{"compound": "Ca1 O5 Si1 Sn1", "space_group": "C2/c", "method": "r²SCAN", "volume per atom [Å^3/atom]": 12.2, "measured": "volume 12.17 Å³/atom (diffraction)"}
{"compound": "Al4 Cu3 La2 Mg1", "space_group": "P-4m2", "system": "-2.4% biaxial strain parallel to (100)", "method": "GGA-PBEsol", "volume per atom [Å^3/atom]": 18.9}
{"compound": "ordered LuNiGe0.5Si0.5", "space_group": "P-6m2", "method": "PET-OMat-S (machine-learned potential)", "volume per atom [Å^3/atom]": 16.9}
{"compound": "Ag3 Sn1", "space_group": "P63/mmc", "method": "r²SCAN", "volume per atom [Å^3/atom]": 18.8, "measured": "Ag3 Sn1 (Pmmn): volume 18.49 Å³/atom (diffraction)"}
{"compound": "KLiBeF4", "space_group": "P63", "method": "r²SCAN", "volume per atom [Å^3/atom]": 13.4}
{"compound": "ZrSn4S4Se6", "space_group": "P3m1", "method": "DFT-LDA", "volume per atom [Å^3/atom]": 23.2}
{"compound": "Ba4 Ca1 Nb2 O12 Sn1", "space_group": "R-3m", "method": "r²SCAN", "volume per atom [Å^3/atom]": 14.6}
{"compound": "Al2 Fe3 Si4", "space_group": "Cmcm", "method": "r2SCANh", "volume per atom [Å^3/atom]": 12.0, "measured": "volume 12.81 Å³/atom (293 K, diffraction)"}
{"compound": "Ag1 Ca4 In3", "space_group": "P4/mmm", "method": "r²SCAN", "volume per atom [Å^3/atom]": 27.5}
{"compound": "Al1 Cd1 O1 Sb1", "space_group": "Cm", "method": "HSE", "volume per atom [Å^3/atom]": 22.6}
{"compound": "As2 Ba2 Hg1", "space_group": "Cmc21", "method": "HSE", "volume per atom [Å^3/atom]": 32.6}
{"compound": "ordered AgInSe0.5S1.5", "space_group": "C2", "method": "r²SCAN", "volume per atom [Å^3/atom]": 25.4}